Simulation summary

Task: estimate the r2SCAN result for CaRh3Ge6 in #63.
Answer: plasma frequency 3.22 eV, rms Fermi velocity 4.59 ×10⁵ m/s, resistivity times mean free path 25.3 ×10⁻¹⁶ Ω m², lowest plasma frequency 1.72 eV, highest plasma frequency 4.51 eV and resistivity times mean free path along best axis 13.7 ×10⁻¹⁶ Ω m²

Task: estimate the r2SCAN result for Fe2RhPt in #123.
Answer: plasma frequency 4.23 eV, rms Fermi velocity 4.05 ×10⁵ m/s, resistivity times mean free path 11.9 ×10⁻¹⁶ Ω m², lowest plasma frequency 3.20 eV, highest plasma frequency 5.76 eV and resistivity times mean free path along best axis 6.62 ×10⁻¹⁶ Ω m²

Task: estimate the r2SCAN result for TiNbN2 in P4/mmm.
Answer: plasma frequency 9.28 eV, rms Fermi velocity 8.79 ×10⁵ m/s, resistivity times mean free path 5.13 ×10⁻¹⁶ Ω m², lowest plasma frequency 9.28 eV, highest plasma frequency 9.29 eV and resistivity times mean free path along best axis 5.08 ×10⁻¹⁶ Ω m²
When Ti0.5Nb0.5N (alloy, Fm-3m) is measured, the plasma energy is 8.67 eV (film, ellipsometry).

Q: What does r2SCAN give for La3Ni2Pt7 in #166?
A: The plasma frequency is 2.87 eV, the rms Fermi velocity is 3.27 ×10⁵ m/s, the resistivity times mean free path is 20.7 ×10⁻¹⁶ Ω m², the lowest plasma frequency is 2.56 eV, the highest plasma frequency is 3.01 eV and the resistivity times mean free path along best axis is 19.3 ×10⁻¹⁶ Ω m².

Task: estimate the r2SCAN result for Ta in P63/mmc.
Answer: plasma frequency 2.67 eV, rms Fermi velocity 3.31 ×10⁵ m/s, resistivity times mean free path 27.5 ×10⁻¹⁶ Ω m², lowest plasma frequency 2.36 eV, highest plasma frequency 2.82 eV and resistivity times mean free path along best axis 25.0 ×10⁻¹⁶ Ω m²
When Ta (Im-3m) is measured, the plasma energy is 6.2 eV.

Task: estimate the r2SCAN+rVV10 result for Sr2Zn2Bi3 in #63.
Answer: plasma frequency 3.75 eV, rms Fermi velocity 9.71 ×10⁵ m/s, resistivity times mean free path 36.1 ×10⁻¹⁶ Ω m², lowest plasma frequency 1.07 eV, highest plasma frequency 5.08 eV and resistivity times mean free path along best axis 20.5 ×10⁻¹⁶ Ω m²

Task: estimate the r2SCAN result for Mg2CuGa in #63.
Answer: plasma frequency 5.80 eV, rms Fermi velocity 8.56 ×10⁵ m/s, resistivity times mean free path 13.5 ×10⁻¹⁶ Ω m², lowest plasma frequency 3.43 eV, highest plasma frequency 7.04 eV and resistivity times mean free path along best axis 9.20 ×10⁻¹⁶ Ω m²

Task: estimate the r2SCAN result for HfNi2Si3 in #139.
Answer: plasma frequency 3.80 eV, rms Fermi velocity 5.12 ×10⁵ m/s, resistivity times mean free path 18.7 ×10⁻¹⁶ Ω m², lowest plasma frequency 2.40 eV, highest plasma frequency 4.34 eV and resistivity times mean free path along best axis 14.3 ×10⁻¹⁶ Ω m²

Task: estimate the r2SCAN+rVV10 result for La3AlC3 in Pmma.
Answer: plasma frequency 2.62 eV, rms Fermi velocity 3.39 ×10⁵ m/s, resistivity times mean free path 26.9 ×10⁻¹⁶ Ω m², lowest plasma frequency 1.82 eV, highest plasma frequency 2.98 eV and resistivity times mean free path along best axis 20.8 ×10⁻¹⁶ Ω m²

Task: estimate the r2SCAN+rVV10 result for TiNb2S6 in #12.
Answer: plasma frequency 3.64 eV, rms Fermi velocity 4.51 ×10⁵ m/s, resistivity times mean free path 17.4 ×10⁻¹⁶ Ω m², lowest plasma frequency 1.48 eV, highest plasma frequency 4.55 eV and resistivity times mean free path along best axis 11.0 ×10⁻¹⁶ Ω m²

Task: estimate the r2SCAN result for Zr2BS in R-3m.
Answer: plasma frequency 4.92 eV, rms Fermi velocity 7.08 ×10⁵ m/s, resistivity times mean free path 14.4 ×10⁻¹⁶ Ω m², lowest plasma frequency 2.91 eV, highest plasma frequency 5.67 eV and resistivity times mean free path along best axis 10.9 ×10⁻¹⁶ Ω m²

Task: estimate the r2SCAN result for AgNi4Se8 in #216.
Answer: plasma frequency 2.53 eV, rms Fermi velocity 2.98 ×10⁵ m/s and resistivity times mean free path 24.1 ×10⁻¹⁶ Ω m²